orthorhombic Ba2SiO4: theory against experiment

Highest zone-center phonon (calculated without LO-TO splitting). Calculations give 964 cm⁻¹ with r2SCAN0, 946 cm⁻¹ with r2SCANh and 933 cm⁻¹ with r²SCAN. In the lab it is 910 cm⁻¹ (powder, Raman).

Formation energy. Calculations give -3.185 eV/atom with HSEsol, -3.217 eV/atom with MACE-MPA-0+D3(BJ) (machine-learned potential), -3.223 eV/atom with B3LYP, -3.078 eV/atom with PBEsol, -3.072 eV/atom with BLYP, -3.343 eV/atom with LDA, -3.021 eV/atom with revPBE+D3, -3.022 eV/atom with SevenNet-0 (machine-learned potential), -2.827 eV/atom with revPBE, -3.3 eV/atom with RPA, on the r2SCAN structure, -3.115 eV/atom with PBE0, -3.264 eV/atom with r²SCAN, -3.331 eV/atom with r2SCAN+rVV10 and -3.092 eV/atom with HSE06. In the lab it is -544.8 kcal/mol, or -3.375 eV/atom (formation enthalpy) and -2284.9 kJ/mol, or -3.383 eV/atom (formation enthalpy, 298 K).

Heat capacity at 300 K. Calculations give 137.2 J/(K mol Ba2SiO4) with r²SCAN and 136.5 J/(K mol Ba2SiO4) with r2SCAN, quasi-harmonic to first order, at constant pressure, with the electrons' part, if any. Measurements give 134.9 J/(mol K) (heat capacity, 298 K) and 134.7 J/(mol K) (heat capacity, 296.34 K).